Computed values

[r2SCAN meta-GGA] V2LiSe4 [C2/m]: states at the Fermi level = 0.41 per eV per atom
[HSE06 + SOC] Li3AlN2 [Ia-3], electrons: Seebeck coefficient at 900 K (doping 1e+18 per cm³) = -612 μV/K, Seebeck coefficient at 900 K (doping 1e+19 per cm³) = -414 μV/K, Seebeck coefficient at 900 K (doping 1e+20 per cm³) = -223 μV/K, Seebeck coefficient at 900 K (doping 1e+21 per cm³) = -74 μV/K
[DFT (PBEsol)] TiAl3-type Pd3Ta, vanadium at the Pd position (site 1 of 2), 1 in 27: substitution energy = 1.34 eV
[HSE06 hybrid DFT] AgO [P21/c], (001) surface, ending in O over 2 Ag, from the bulk band edges: surface electron affinity = 5.64 eV
[HSE06 hybrid DFT] LiNbO3-type MgTiO3 [R3c]: volume = 10.1 Å³ per atom [observed: MgTiO3 (R-3): volume 10.26 Å³/atom (diffraction)]
[r2SCAN meta-GGA] Al3ZnIr4 [R-3m]: mean Bader charge (Ir) = -1.87 e, mean Bader charge (Zn) = 0.64 e, mean Bader charge (Al) = 2.28 e
[r2SCAN meta-GGA] ZnGaTiN3 [P21]: bulk modulus = 180 GPa
[r2SCAN meta-GGA] TmNiSi2 [Cmcm], (131) surface, ending in Ni over Si: outer atoms move out from slab middle (Ni) = -0.28 Å
[PBEsol+DMFT at 600 K with U = 4.5 eV and a fixed double counting] InNiPd2 [Fm-3m], u: 4.5, double counting: fixed, kelvin: 600: magnetic ions' share of the states at the poorer edge of the gap by DMFT, taken as 0 if there is no gap or a wide band sets it = 0.00 %
[r2SCAN meta-GGA] PtDyF7 [P2_1/c] (remark: 4f levels left out): energy above hull = 0.0 meV/atom, density = 6.51 g/cm³, formation energy with spin-orbit coupling = -2.875 eV/atom
[r2SCAN meta-GGA] ordered AuIn0.5Ga0.5Te2 [I-4]: bulk modulus = 22 GPa
[HSE06 + SOC] Bi2Sn2Se5 [P-3m1]: undoped Seebeck coefficient (a, 600 K) = 50 μV/K, undoped Seebeck coefficient (c, 300 K) = 264 μV/K, undoped Seebeck coefficient (c, 600 K) = 286 μV/K, undoped Seebeck coefficient (c, 900 K) = 283 μV/K
[r2SCAN meta-GGA] ordered ScHf0.75Ti0.25N2 [R-3m]: resistivity times mean free path along worst axis = 12.9 ×10⁻¹⁶ Ω m²
[TASK] CdSrAsI [R-3m]: hole mass (harmonic mean over directions) = 0.395 m_e
[r2SCAN with HSE06 band edges] CaCN2 [R-3m], N_i center: zero phonon line (electron capture at charge 0) = 2.82 eV, relaxation energy (electron capture at charge 0) = 1.43 eV, mean phonon energy (electron capture at charge 0) = 91 meV, lower bound on the Huang Rhys factor (electron capture at charge 0) = 15.8, classical barrier to nonradiative capture (electron capture at charge 0) = 0.33 eV, emission peak if radiative (electron capture at charge 0) = 1.38 eV
[r2SCAN meta-GGA] InAu5 [R32]: states at the Fermi level = 0.29 per eV per atom
[r2SCAN+rVV10] CeSrRb2S4 [P2/m]: energy above hull = 8 meV/atom, cohesive energy = 4.51 eV/atom, density = 3.72 g/cm³
[r2SCAN+U] VNiO4 [C2/m], at 600 K: lattice thermal conductivity = 4.9 W/(m K), isotopically pure lattice thermal conductivity = 4.9 W/(m K), lattice thermal conductivity in 100 nm grains = 3.7 W/(m K), lattice thermal diffusivity = 1.5 mm²/s, isochoric heat capacity = 3.39 MJ/(m³ K), heat capacity weighted anharmonic linewidth percent of frequency = 4.6
[HSE06 hybrid DFT] HfK2Br6 [P2_1/c]: calculated band gap = 4.53 eV
[DD-r2SCANH with spin-orbit coupling] Bi2SrO6 [P-31m]: calculated band gap = 3.74 eV [observed: band gap 1.93 eV (PbSb2O6 type)]
[r2SCAN+rVV10] a-SiBNH (atomic ratio Si:B:N:H = 10:52:21:17, mass density 1.729 g cm⁻³) (remark: a learned potential made the glass): electronic dielectric constant = 5.40, static dielectric constant = 7.61
[r2SCAN meta-GGA] YMg5Ag2 [Immm]: calculated band gap = 0.00 eV
[r2SCAN meta-GGA] Rb2ThF6 [P-62m]: electron Frohlich coupling = 7.29, hole Frohlich coupling = 15.9, mean longitudinal polar phonon = 42 meV
[r2SCAN meta-GGA] K5Nb(CN)8 [I-4]: refractive indices for light polarised (across c) = 1.710, refractive indices for light polarised (along c) = 1.669
[HSE06 + SOC] NbRuP [Pnma]: undoped Seebeck coefficient (300 K) = -4 μV/K, undoped Seebeck coefficient (600 K) = -6 μV/K, undoped Seebeck coefficient (900 K) = -4 μV/K
[r2SCAN meta-GGA] ZnP2S6 [C2/c], hole self-trapping: trapping energy = 0.12 eV, level above valence band = 0.72 eV, distortion energy = 0.60 eV
[r2SCAN meta-GGA] CuLaBaO4 [I4mm]: mean electron effective mass = 3.10 electron masses
[r2SCAN meta-GGA] ordered W0.25Mo0.75C [P-6m2]: volume = 10.4 Å³ per atom
[r2SCAN+rVV10] C12H8AgN2O4 [P2_1/c]: energy above hull = 279 meV/atom, cohesive energy = 5.24 eV/atom, density = 2.19 g/cm³
[SOGGA11] MgBa2S3 [Immm]: lowest optical phonon at the zone centre (negative if imaginary) = -143.3 cm⁻¹
[r2SCAN meta-GGA] TaRhSrBaO6 [F-43m]: volume = 12.9 Å³ per atom
[r2SCAN meta-GGA] CuHf3 [P4/mmm]: resistivity times mean free path along worst axis = 34.1 ×10⁻¹⁶ Ω m²